[r2SCAN meta-GGA] WBiO4F (C2/m): isochoric heat capacity (50 K) = 46.2 J/(mol K), isochoric heat capacity (100 K) = 82.6 J/(mol K), isochoric heat capacity (200 K) = 120.4 J/(mol K), isochoric heat capacity (298 K) = 138.6 J/(mol K), isochoric heat capacity (600 K) = 161.7 J/(mol K), isochoric heat capacity (1000 K) = 169.4 J/(mol K)
[r2SCAN meta-GGA] LiAsF6 (R-3): isochoric heat capacity (50 K) = 29.6 J/(mol K), isochoric heat capacity (100 K) = 66.4 J/(mol K), isochoric heat capacity (200 K) = 122.4 J/(mol K), isochoric heat capacity (298 K) = 153.6 J/(mol K), isochoric heat capacity (600 K) = 184.8 J/(mol K), isochoric heat capacity (1000 K) = 194.4 J/(mol K); vs observed: heat capacity 162.5 J/(mol K) (298.15 K, adiabatic calorimetry)
[r2SCAN meta-GGA] PdAs2O6 (P-31m): isochoric heat capacity (50 K) = 16.2 J/(mol K), isochoric heat capacity (100 K) = 51.3 J/(mol K), isochoric heat capacity (200 K) = 114.3 J/(mol K), isochoric heat capacity (298 K) = 154.8 J/(mol K), isochoric heat capacity (600 K) = 202.5 J/(mol K), isochoric heat capacity (1000 K) = 216.0 J/(mol K)
[r2SCAN meta-GGA] MgB2O4 (C2/c): isochoric heat capacity (50 K) = 3.5 J/(mol K), isochoric heat capacity (100 K) = 18.9 J/(mol K), isochoric heat capacity (200 K) = 59.5 J/(mol K), isochoric heat capacity (298 K) = 91.7 J/(mol K), isochoric heat capacity (600 K) = 142.1 J/(mol K), isochoric heat capacity (1000 K) = 161.0 J/(mol K)
[r2SCAN+rVV10] beta-TeI (C2/m): isochoric heat capacity (50 K) = 31.8 J/(mol K), isochoric heat capacity (100 K) = 43.4 J/(mol K), isochoric heat capacity (200 K) = 48.0 J/(mol K), isochoric heat capacity (298 K) = 49.0 J/(mol K), isochoric heat capacity (600 K) = 49.6 J/(mol K), isochoric heat capacity (1000 K) = 49.8 J/(mol K)
[r2SCAN meta-GGA] CuGd2O4 (Cmce): isochoric heat capacity (50 K) = 26.6 J/(mol K), isochoric heat capacity (100 K) = 66.5 J/(mol K), isochoric heat capacity (200 K) = 119.7 J/(mol K), isochoric heat capacity (298 K) = 144.2 J/(mol K), isochoric heat capacity (600 K) = 165.9 J/(mol K), isochoric heat capacity (1000 K) = 171.5 J/(mol K)
[r2SCAN meta-GGA] CsCl-type CoSi (Pm-3m): isochoric heat capacity (50 K) = 4.0 J/(mol K), isochoric heat capacity (100 K) = 18.8 J/(mol K), isochoric heat capacity (200 K) = 37.0 J/(mol K), isochoric heat capacity (298 K) = 43.4 J/(mol K), isochoric heat capacity (600 K) = 48.2 J/(mol K), isochoric heat capacity (1000 K) = 49.2 J/(mol K); vs observed: CoSi (P213): heat capacity 10.6 cal/(mol K) (293 K)
[r2SCAN meta-GGA] HfNi4P2 (P42/mnm): isochoric heat capacity (50 K) = 32.2 J/(mol K), isochoric heat capacity (100 K) = 86.1 J/(mol K), isochoric heat capacity (200 K) = 137.9 J/(mol K), isochoric heat capacity (298 K) = 156.1 J/(mol K), isochoric heat capacity (600 K) = 169.4 J/(mol K), isochoric heat capacity (1000 K) = 172.9 J/(mol K)
[r2SCAN meta-GGA] CrON (C2/m): isochoric heat capacity (50 K) = 1.5 J/(mol K), isochoric heat capacity (100 K) = 10.5 J/(mol K), isochoric heat capacity (200 K) = 33.3 J/(mol K), isochoric heat capacity (298 K) = 48.6 J/(mol K), isochoric heat capacity (600 K) = 66.0 J/(mol K), isochoric heat capacity (1000 K) = 71.4 J/(mol K)
[r2SCAN meta-GGA] CoSr3N3 (P6_3/m): isochoric heat capacity (50 K) = 35.7 J/(mol K), isochoric heat capacity (100 K) = 81.9 J/(mol K), isochoric heat capacity (200 K) = 128.8 J/(mol K), isochoric heat capacity (298 K) = 149.1 J/(mol K), isochoric heat capacity (600 K) = 167.3 J/(mol K), isochoric heat capacity (1000 K) = 171.5 J/(mol K)
[r2SCAN+rVV10] Sr4BiSbO (I4mm): isochoric heat capacity (50 K) = 82.6 J/(mol K), isochoric heat capacity (100 K) = 131.6 J/(mol K), isochoric heat capacity (200 K) = 159.6 J/(mol K), isochoric heat capacity (298 K) = 167.3 J/(mol K), isochoric heat capacity (600 K) = 172.9 J/(mol K), isochoric heat capacity (1000 K) = 173.6 J/(mol K)
[r2SCAN meta-GGA] Sr11In7 (Fm-3m): isochoric heat capacity (50 K) = 292 J/(mol K), isochoric heat capacity (100 K) = 398 J/(mol K), isochoric heat capacity (200 K) = 436 J/(mol K), isochoric heat capacity (298 K) = 443 J/(mol K), isochoric heat capacity (600 K) = 448 J/(mol K), isochoric heat capacity (1000 K) = 448 J/(mol K)
[r2SCAN meta-GGA] Be2GeSiN4 (I-4): isochoric heat capacity (50 K) = 3.2 J/(mol K), isochoric heat capacity (100 K) = 19.2 J/(mol K), isochoric heat capacity (200 K) = 64.8 J/(mol K), isochoric heat capacity (298 K) = 108.0 J/(mol K), isochoric heat capacity (600 K) = 167.2 J/(mol K), isochoric heat capacity (1000 K) = 186.4 J/(mol K)
[r2SCAN meta-GGA] OsNd2NaO6 (P2_1/c): isochoric heat capacity (50 K) = 37 J/(mol K), isochoric heat capacity (100 K) = 89 J/(mol K), isochoric heat capacity (200 K) = 162 J/(mol K), isochoric heat capacity (298 K) = 199 J/(mol K), isochoric heat capacity (600 K) = 234 J/(mol K), isochoric heat capacity (1000 K) = 244 J/(mol K)
[r2SCAN+rVV10] MoW3Se4S4 (P3m1): isochoric heat capacity (50 K) = 49 J/(mol K), isochoric heat capacity (100 K) = 133 J/(mol K), isochoric heat capacity (200 K) = 230 J/(mol K), isochoric heat capacity (298 K) = 264 J/(mol K), isochoric heat capacity (600 K) = 290 J/(mol K), isochoric heat capacity (1000 K) = 296 J/(mol K)
[r2SCAN meta-GGA] Fe6GaGe (P4/mmm): isochoric heat capacity (50 K) = 30.4 J/(mol K), isochoric heat capacity (100 K) = 103.2 J/(mol K), isochoric heat capacity (200 K) = 165.6 J/(mol K), isochoric heat capacity (298 K) = 183.2 J/(mol K), isochoric heat capacity (600 K) = 195.2 J/(mol K), isochoric heat capacity (1000 K) = 197.6 J/(mol K)